Hg₃Ga₃Te₂SeI₃ (#157) was studied in DFT-LDA, where its bulk modulus equals 24 GPa.
Within WC, SrAu4In (F-43m) is found to have a bulk modulus of 98 GPa.
Within r²SCAN+U, strontium copper iron oxide (Sr₄CuFe₃O₁₂) (#229) is found to have a bulk modulus of 147 GPa.
Within r2SCAN meta-GGA, strontium iridium oxide (SrIrO₃) (#63) is found to have a bulk modulus of 173 GPa. In experiments on SrIrO3 (Pnma), the bulk modulus is 187.1 GPa.
Within r2SCAN meta-GGA, Si(SeO₃)₂ (#14) is found to have a bulk modulus of 56 GPa.
Within r²SCAN+rVV10, AcSCl (#61) is found to have a bulk modulus of 49 GPa.
K5AuI4 (C2/m) was studied in PET-OMAD-S (machine-learned potential), where its bulk modulus equals 13 GPa.
Within PET-OMat-S+D3(BJ) (machine-learned potential), OsAsSb (#31) is found to have a bulk modulus of 162 GPa.